Calculated properties

FeCo3Pt2 (space group P2/m)
functional: DFT (PBEsol)
bulk modulus: 235 GPa

C5H3CdN5O2 (space group P21/c)
functional: r2SCAN+rVV10
volume: 11.5 Å³ per atom
measured: volume = 11.88 Å³/atom (293 K, diffraction)

ZnMnSi (space group P4/nmm)
functional: rVV10
remark: not the ground state
volume: 14.0 Å³ per atom

Ni3RhAl4 (space group P4/mmm)
functional: r2SCAN meta-GGA
bulk modulus: 186 GPa

La2IrZn3Ga4 (space group P-4m2)
functional: r2SCAN meta-GGA
unscreened plasma energy of free electrons: 4.30 eV
least unscreened plasma energy over polarisations: 4.06 eV
lowest plasmon: 13.55 eV
plasmonic quality −ε1/ε2 at 633 nm: 0.32
sunlight absorbed by an opaque piece: 39 %
daylight through a 10 nm film: 24 %

Sr3P2 (space group I-42d), temp. 600 K
functional: r2SCAN+rVV10
frequency below which heat is carried in 100 nm grains (50%): 36 cm-1
frequency below which heat is carried in 100 nm grains (90%): 78 cm-1

Ca2Cu3Mn3Tc8O24 (space group P-4m2)
functional: r2SCAN+U
density: 6.18 g/cm³
energy above competing phases: 48 meV/atom
states at Fermi level: 0.15 per eV per atom

Cs2Sb (space group Pnma), cell and ions relaxed in r2SCAN+rVV10
functional: r2SCANh
theoretical band gap: 1.04 eV

Ga2MoO6 (space group P42/mnm)
functional: r2SCAN with spin–orbit coupling
remark: The undoped crystal's own electrons and holes change the coefficient by 10 μV/K or more up to 10¹⁸ per cm³ at 900 K, and the second set's often at heavier doping and lower temperature too. Those values hang on the gap, and on giving electrons and holes the same relaxation time. r2SCAN usually makes a gap too narrow. HSE06 gives these bands a gap of 2.00 eV
undoped conductivity over relaxation time (600 K): 0.00030 ×10¹⁸ per Ω m s
undoped conductivity over relaxation time (900 K): 0.014 ×10¹⁸ per Ω m s

1T-VSe2 (space group P-3m1)
functional: DFT-LDA
density of states within about 0.2 eV of the Fermi level: 0.765 states/eV per atom
mean Fermi velocity: 2.800 10⁵ m/s
spin polarisation near the Fermi level: -0.50 %
largest spin moment on one atom: 0.448 μB

Bi2AmO4At (space group P4/mmm)
functional: r2SCAN meta-GGA
net magnetic moment: 0.00 μB per atom

Pt2Cd (space group P-3m1)
functional: DFT-LDA
volume: 15.7 Å³ per atom

Cm(CO3)F (space group P-62m)
functional: r2SCAN meta-GGA
electrons per atom (filled shells, O 2p): 4.7
band centre from the valence band top (filled shells, O 2p): -3.36 eV
electrons per atom (filled shells, F 2p): 5.5
band centre from the valence band top (filled shells, F 2p): -4.22 eV

(012) orthorhombic CaGeO3 perovskite surface
functional: r2SCAN meta-GGA
surface ionization energy: 6.84 eV

K3HoSi2O7 (space group P63/mcm)
functional: r2SCAN meta-GGA
remark: 4f levels left out
energy above hull: 0.0 meV/atom
density: 3.75 g/cm³

YAlO3 (space group Pnma)
functional: AFQMC on the volume (with the RPA's size correction)
volume by AFQMC: 10.21 Å³ per atom
correction by AFQMC to the volume: 0.3 %
bulk modulus by AFQMC: 206 GPa
measured: bulk modulus = 192 GPa; YAlO3 (P63/mmc): volume = 12.34 Å³/atom (diffraction)

BiGaTeO6 (space group P312)
functional: HSE06 hybrid DFT
formation energy: -1.40 eV per atom

Ni5Zn4 (space group I4/mmm)
functional: r2SCAN meta-GGA
log moment slope with log volume: 4.83
hydrostatic bulk modulus: 160 GPa

Co2MnSi(110) on orthorhombic CaSnO3(100)
functional: r2SCAN+rVV10 with HSE06 band edges
remark: this method failed a lab check: a barrier's change between two metals on one substrate
electron barrier: 0.205 eV
hole barrier: 4.00 eV

I4/mmm TiH2(101) on P6/mmm MgB2(0001)
functional: r2SCAN+rVV10
work of separation: 4.89 J/m²
shortest distance across: 2.16 Å
contact potential: -1.79 eV

HfTiMnIn (space group P4mm)
functional: r2SCAN meta-GGA
resistivity times mean free path along worst axis: 74.4 ×10⁻¹⁶ Ω m²
spin polarisation of current: 17 %

Mn2PtS6 (space group C2/m), at 600 K
functional: r2SCAN+rVV10
frequency below which heat is carried in 100 nm grains (50%): 87 cm-1
frequency below which heat is carried in 100 nm grains (90%): 153 cm-1

TlRuO3 (space group R-3)
functional: r2SCAN+rVV10
field gradient Vzz (O): -4.89 ×10²¹ V/m²
field gradient's asymmetry (O): 0.27
quadrupole coupling size (O): 3.03 MHz
highest NQR line (O): 0.896 MHz

ZrNiCuAl (space group F-43m), +0.75% equibiaxial strain in (001)
functional: EAM (force field)
lowest optical phonon at the zone centre (negative if imaginary): 160.6 cm⁻¹